r2SCAN+rVV10 predicts that Bi2S5 (No. 194) has a net magnetic moment of 0.00 μB per atom.

r2SCAN predicts that RaMnAm2S5 (No. 140) has a net magnetic moment of 1.89 μB per atom.

r2SCAN gives FeAu4 (C2/m) a net magnetic moment of 0.00 μB per atom. Experiment gives FeAu4 (alloy, Fm-3m) a saturation moment per atom of 0.52 μB (saturation magnetisation at 5 K).

r2SCAN gives SrZr3CS5 (No. 36) a net magnetic moment of 0.00 μB per atom.

r2SCAN+rVV10 gives Tl2MnSnTe4 (No. 121) a net magnetic moment of 0.00 μB per atom.

r2SCAN predicts that Mn3ZnN (No. 11) has a net magnetic moment of 0.00 μB per atom.

vdW-DF3-opt2 predicts that Nb4C2NCl2 (No. 164) has a net magnetic moment of 0.00 μB per atom.

HSE06+D3 gives AgMgGaTe3 (No. 20) a net magnetic moment of 0.00 μB per atom.

r2SCAN predicts that TlGd2Cu3S5 (Cmcm) has a net magnetic moment of 0.00 μB per atom.

r2SCAN+rVV10 gives half-Heusler LiMnAs a net magnetic moment of 0.00 μB per atom.

r2SCAN+rVV10 predicts that Pt2InGe (No. 59) has a net magnetic moment of 0.00 μB per atom.

r2SCAN+rVV10 predicts that NiBSb2 (P-4m2) has a net magnetic moment of 0.00 μB per atom.